First-principles data

With r2SCAN, we obtain for half-Heusler TiNiGe (space group F-43m) a total (electronic + ionic) dielectric constant of 26.3.
With r2SCAN, we obtain for GeSiO4 (space group Cmmm) a total (electronic + ionic) dielectric constant of 11.7.
When NaI (Fm-3m) is measured, the static permittivity is 7.28 (293 K). With r2SCAN+rVV10, we obtain for rock salt NaI a total (electronic + ionic) dielectric constant of 6.5.
With r2SCAN, we obtain for spinel Mg2GeO4 a total (electronic + ionic) dielectric constant of 8.0.
With r2SCAN and r2SCAN+rVV10, we obtain for 2H-WS2 (space group P63/mmc) a total (electronic + ionic) dielectric constant of 10.5.
With r2SCAN, we obtain for CaLa2HfO6 (space group R3) a total (electronic + ionic) dielectric constant of 21.0.
With PBEsol, we obtain for Cs2SiS3 (space group C2/m, #12) (-2.25% uniaxial strain along [010], other dimensions held) a total (electronic + ionic) dielectric constant of 7.9.
Calculations on FeTa3(PO4)6 (space group R3) with r2SCAN+U and HSE06 yield a total (electronic + ionic) dielectric constant of 9.6.
With r2SCAN, we obtain for BaPtSe6 (space group P-1, #2) (remark: doubtful) a total (electronic + ionic) dielectric constant of 9.7.
Calculations on SrIn2N2 (space group P63/mmc) with r2SCAN yield a total (electronic + ionic) dielectric constant of 17.7.
Calculations on RbK3Zn2As2H2 (space group Pm, #6) (-1.2% uniaxial strain along [001]) with r2SCAN yield a total (electronic + ionic) dielectric constant of 9.1.
With r2SCAN+U and PBEsol+U, we obtain for CoPt3O6 (space group Cmmm, #65) a total (electronic + ionic) dielectric constant of 17.1.